| compound | symmetry | system | functional | remark | result | observed |
|---|---|---|---|---|---|---|
| monoclinic HfO2 | P21/c | Mg on Hf's site next to a vacancy of O | HSE06 | - | (0/−1) CTL above the VBM 4.45 eV; (0/−1) CTL below the CBM 1.24 eV; (−1/−2) CTL above the VBM 4.98 eV; (−1/−2) CTL below the CBM 0.71 eV | - |
| AuGaCr4S8 | F-43m | - | r2SCAN | - | mean net atomic charge of Au from Bader analysis 0.24 e; mean net atomic charge of Ga from Bader analysis 1.33 e; mean net atomic charge of Cr from Bader analysis 1.40 e; mean net atomic charge of S from Bader analysis -0.90 e | - |
| InAu2Bi | Pm | at p = 8 GPa | HSE12s+SOC | - | calculated band-gap energy 0.00 eV | - |
| Y2Pt2Sn | Cmmm | - | r2SCAN | - | EFG tensor eigenvalue Vzz for Y 4.03 ×10²¹ V/m²; Y-site field-gradient asymmetry parameter 0.64; EFG tensor eigenvalue Vzz for Sn 15.7 ×10²¹ V/m²; Sn-site field-gradient asymmetry parameter 0.72 | - |
| c-In2O3 | - | - | r2SCAN with HSE06 band edges | - | p-type doping limit above the VBM 0.94 eV; n-type doping limit below the CBM -2.18 eV | - |
| CsSnSbBr6 | P312 | (11-20) surface, t_film = 7.4 Å | PET-OMAD-S (machine-learned potential) | - | surface energy per unit area 0.10 J/m^2 | - |
| KUF6 | R-3 | - | LDA+U | doubtful | bulk modulus K 26 GPa | - |
| LiGaS2 | P-4m2 | keeping the LiInS2 lattice | B3LYP | - | calculated band-gap energy 2.93 eV | unstrained LiGaS2 (orthorhombic Pna21): band gap 4.15 eV (single crystal, optical absorption) |
| Ba2IrZnO6 | Fm-3m | - | AM05+U | not the ground state | volume per atom 12.8 Å³ per atom | - |
| amorphous Nb28.57O71.43 (at.%) | - | Hf_Nb defect | HSE06 | this method failed its lab check; a learned potential made the glass | site-to-site spread (1σ) of the (0/-1) transition level above the valence band maximum 0.27 eV | - |
| BaAg2Ga | P63/mmc | - | r2SCAN | - | ρλ along the worst axis 66.7 ×10⁻¹⁶ Ω m² | - |
| La2Pd4Zn3 | Cmce | - | r2SCAN | - | CIE 1976 lightness 76; CIE a* 2; b* coordinate in CIELAB colour space 3; colour coordinate C* (CIELAB) 4 | - |
| MgAlCrO4 spinel | Imma | - | r2SCAN+U | - | Pugh's ratio B/G 2.07; longitudinal speed of sound 8.91 km s⁻¹; transverse elastic wave velocity vt 4.84 km s⁻¹; Debye sound velocity vD 5.40 km s⁻¹; Debye temperature 748 K; minimal lattice thermal conductivity (k_min) 2.2 W m⁻¹ K⁻¹ | - |
| TaVCo3Cu | R3m | - | AM05 | - | density of electronic states g(E) within roughly 0.2 eV on either side of the Fermi level 1.262 states/eV per atom | - |
| HfIr2In | I4/mmm | (100) surface, 8.6 Å film | HSE06 | doubtful: it includes the strain energy of another functional's geometry | surface energy per unit area 2.25 J/m^2 | - |
| Dy2Rh3Si5 | Ibam | - | r2SCAN | - | C_abs/V of a small sphere in water (400–700 nm) 15 μm²/μm³; C_abs/V of a small sphere in water (700–1350 nm) 7.1 μm²/μm³ | - |
| CsK3ZnSb2 | P63/mmc | - | r2SCAN+rVV10 | - | mean net atomic charge of Cs from Bader analysis 0.68 e; mean net atomic charge of K from Bader analysis 0.75 e; mean net atomic charge of Zn from Bader analysis -0.07 e; mean net atomic charge of Sb from Bader analysis -1.43 e | - |
| HfGeTe4(010) (Cmc21)/MgSe(100) (Fm-3m) interface | - | - | r2SCAN+rVV10 | - | work of separation W_sep 0.270 J/m^2; shortest film–substrate distance 3.01 Å; interfacial dipole shift -0.211 eV | - |
| Sr4Ta6O19 | I23 | - | HSE06 | - | calculated band-gap energy 3.80 eV | - |
| FeNiGe | P63/mmc | - | r2SCAN | - | net spin moment 0.00 μB per atom | - |
| Z phase (CrNbN) | - | - | r2SCAN | - | average on-site harmonic force constant for chromium 217 N/m; average on-site harmonic force constant for niobium 265 N/m; average on-site harmonic force constant for nitrogen 253 N/m | - |
| BaMgTe2 | Pnma | - | r2SCAN+rVV10 | - | heat capacity per unit mass at constant volume and 298 K 0.232 kJ/(kg K) | - |
| fergusonite LuTaO4 | C2/c | +1% biaxial strain parallel to (001), zero out-of-plane strain | PET-OMat-S (machine-learned potential) | - | ΔE vs. the undeformed cell 2.494 meV atom⁻¹; half-trace of the in-plane stress tensor (compression negative) 3.251 GPa | - |
| V5GeB2 | I4/mcm | - | r2SCAN | - | elastic constant C11 487 GPa; elastic constant C12 105 GPa; elastic constant C13 124 GPa; elastic constant C33 393 GPa; elastic constant C44 185 GPa; elastic constant C66 161 GPa | - |
| BaGd2S4 | Pnma | - | r2SCAN+rVV10 | - | electron band mass 0.58 m_e | - |
| SiO2 | I-42d | at 6 GPa | HSE06 | - | calculated Eg (direct) 8.416 eV | SiO2 (P42/mnm) at ambient pressure: optical gap 8.75 eV (single crystal, 290 K, optical absorption threshold) |
| Sc3P2Bi | P63/mmc | - | HSE06 | - | calculated band-gap energy 0.00 eV | - |
| Ba(O2)3 | Pbca | - | r2SCAN | - | volume per atom 15.6 Å³ per atom | - |
| BaSrZn2F8 | I-4 | - | r2SCAN | - | electron polaron coupling constant α 5.69; hole Fröhlich parameter αh 14.6; mean polar LO phonon energy 33 meV | - |
| C10H8Cl4N2Re | Pc | - | r2SCAN+rVV10 | - | net spin moment 0.00 μB per atom | - |
| Ag2GaBO4 | I-4 | - | r2SCAN | - | electron band mass 0.31 m_e | - |
| P4Se3O4 | Amm2 | - | r2SCAN+D3(BJ) | doubtful: it includes the strain energy of another functional's geometry | ΔHf -0.58 eV atom⁻¹ | - |